First-principles data

| crystal | symmetry | method | result | expt. |
|---|---|---|---|---|
| tetragonal Mg3MnO4 | #139 | harmonic phonons (r2SCAN+U, with PBEsol+U's Born charges) | vibrational entropy at 298 K by r2SCAN+U 128.0 J/(mol K); harmonic heat capacity at 298 K by r2SCAN+U 154.4 J/(mol K); lowest phonon among the waves that double the cell (negative if imaginary) by r2SCAN+U 156 cm⁻¹; ratio of the lowest phonon gap's upper edge to its lower (1 if there is no gap) by r2SCAN+U 1.07; highest phonon at Γ without the LO shift by r2SCAN+U 520 cm⁻¹; most imaginary phonon (negative, or 0 if there is none) by r2SCAN+U 0 cm⁻¹ | - |
| Mn3Al2Ge3O12 | Ia-3d | harmonic phonons (r2SCAN+U, with PBEsol+U's Born charges) | vibrational entropy at 298 K by r2SCAN+U 352 J/(mol K); harmonic heat capacity at 298 K by r2SCAN+U 362 J/(mol K); lowest phonon among the waves that double the cell (negative if imaginary) by r2SCAN+U 89 cm⁻¹; ratio of the lowest phonon gap's upper edge to its lower (1 if there is no gap) by r2SCAN+U 1.14; highest phonon at Γ without the LO shift by r2SCAN+U 873 cm⁻¹; most imaginary phonon (negative, or 0 if there is none) by r2SCAN+U 0 cm⁻¹ | - |
| goldmanite (Ca3V2Si3O12) | - | harmonic phonons (r2SCAN+U, with PBEsol+U's Born charges) | vibrational entropy at 298 K by r2SCAN+U 290 J/(mol K); harmonic heat capacity at 298 K by r2SCAN+U 342 J/(mol K); lowest phonon among the waves that double the cell (negative if imaginary) by r2SCAN+U 110 cm⁻¹; ratio of the lowest phonon gap's upper edge to its lower (1 if there is no gap) by r2SCAN+U 1.2; most imaginary phonon (negative, or 0 if there is none) by r2SCAN+U 0 cm⁻¹; lowest optical phonon at Γ (negative if imaginary) by r2SCAN+U 135 cm⁻¹ | - |
| spessartine (Mn3Al2Si3O12) | - | harmonic phonons (r2SCAN+U, with PBEsol+U's Born charges) | vibrational entropy at 298 K by r2SCAN+U 294 J/(mol K); harmonic heat capacity at 298 K by r2SCAN+U 334 J/(mol K); lowest phonon among the waves that double the cell (negative if imaginary) by r2SCAN+U 98 cm⁻¹; ratio of the lowest phonon gap's upper edge to its lower (1 if there is no gap) by r2SCAN+U 1.23; highest phonon at Γ without the LO shift by r2SCAN+U 1030 cm⁻¹; most imaginary phonon (negative, or 0 if there is none) by r2SCAN+U 0 cm⁻¹ | standard entropy 335.4 J/(mol K) (polycrystal, 298.15 K, relaxation calorimetry from 2 K) |